According to r2SCAN, Hg4Se2STe [Pm] has a theoretical band gap of 0.0 eV.
According to HSE06, In5Al3As8 [R3m] (on the lattice of In5Al3P8) has a theoretical band gap of 1.4 eV.
According to sX-LDA, Cd1 Lu2 O6 Si1 [R-3, no. 148] has a theoretical band gap of 4.6 eV.
At the HSE06 level, Cs2NaSbCl6 double perovskite [Fm-3m, no. 225] shows a theoretical band gap of 3.9 eV.
At the r2SCAN level, the scandium platinum silicide Sc2PtSi2 [P4/mbm, no. 127] shows a theoretical band gap of 0.0 eV.
At the r2SCAN level, the silver bismuth oxide AgBi3O6 [P2/m, no. 10] shows a theoretical band gap of 0.8 eV.
According to vdW-DF-cx, the Ir-Pt-Al compound IrPt2Al2 [P-3m1, no. 164] (at p = 5 GPa) has a theoretical band gap of 0.0 eV.
At the HSE06 level, YAgHg2F8 [I422] shows a theoretical band gap of 2.5 eV.
According to HSE06, the Mo-Pt compound MoPt [P2_1/m, no. 11] has a theoretical band gap of 0.0 eV.
According to r²SCANh, TiOF2 [P4bm] has a theoretical band gap of 4.5 eV. In the lab, TiOF2 (cubic, Pm-3m) shows a band gap of 2.97 eV (powder, UV-Vis diffuse reflectance).
At the HSE06 level, ceria (CeO2) [Fm-3m, no. 225] (ε_biax = -4.5% in the (110) plane, all other strains zero) shows a theoretical band gap of 3.8 eV. Experimentally, unstrained CeO2 (Fm-3m) has a band gap of 3.2 eV (bulk).
At the HSE06 level, B46 C13 [P1, no. 1] shows a theoretical band gap of 3.9 eV.
According to SOGGA, As1 Ba4 Cl5 [Immm, no. 71] (fixed Ba4AsBr5 cell) has a theoretical band gap of 1.6 eV.
According to DD-RSH-CAM with spin-orbit coupling, the lanthanum silver oxide LaAgO2 [R-3m, no. 166] has a theoretical band gap of 5.1 eV.
At the r²SCAN-L level, Cd2 Mg1 S2 Se1 [Cm, no. 8] shows a theoretical band gap of 1.8 eV.
At the r2SCAN level, the manganese iron technetium oxide Mn2Fe2Tc2O9 [P-3c1, no. 165] shows a theoretical band gap of 0.6 eV.
According to HISS, Mo4Ag [I4/m] has a theoretical band gap of 0.0 eV.
According to HSE06, the Fe-Co compound Fe2Co [P-3m1, no. 164] ((0001)-plane biaxial strain: +3%) has a theoretical band gap of 0.0 eV.
According to GW (G0W0 from r²SCAN), ZnGe2(NH3)2(CH3)2SeS3 [P1, no. 1] has a theoretical band gap of 5.0 eV.
According to DD-r²SCANH with spin-orbit coupling, F2 Fr4 S1 [Cmmm, no. 65] has a theoretical band gap of 3.5 eV.
At the HSE06 level, Al1 N1 O1 Zn1 [Pca2_1, no. 29] shows a theoretical band gap of 3.7 eV.
At the HSE06 level, the (11-20) surface of indium sulfide In2S3 [R-3c, no. 167] (film thickness 9.9 Å) shows a theoretical band gap of 1.5 eV. In experiments on bulk In2S3 (I41/amd), the band gap is 2.12 eV (powder, optical characterisation).
At the HSE06 level, the sodium molybdenum oxide Na2Mo2O7 [Cmce, no. 64] shows a theoretical band gap of 4.6 eV.
At the HSE06 level, the rubidium potassium platinum hydride RbKPtH2 [R3m, no. 160] shows a theoretical band gap of 3.1 eV.
At the HSE06 level, NOF3 [R3m] shows a theoretical band gap of 7.3 eV.
At the sX-LDA level, wurtzite CdTe (-1% uniaxial deformation along [0001]) shows a theoretical band gap of 1.4 eV. Experiment gives CdTe (wurtzite, P63mc) a band gap of 1.53 eV (nanostructure, micro-photoluminescence).
According to rVV10, C14H8O2 [P2_1/c, no. 14] (at p = 1 GPa) has a theoretical band gap of 1.8 eV.
At the HSE06 level, the strontium calcium palladium oxide SrCa2PdO5 [Immm, no. 71] shows a theoretical band gap of 1.5 eV.
According to HISS, the Ni-Pd-Sn compound Ni2PdSn4 [C2/m, no. 12] has a theoretical band gap of 0.0 eV.
According to HSE06, the lanthanum rhodium palladium phosphide LaRhPdP2 [P4/nmm, no. 129] has a theoretical band gap of 0.0 eV.
According to MS2, the Y-Rh-Pd compound Y2RhPd [Fm-3m, no. 225] has a theoretical band gap of 0.0 eV.
According to r2SCAN, the Pt-Cu-Al compound Pt3Cu2Al [Cmmm, no. 65] has a theoretical band gap of 0.0 eV.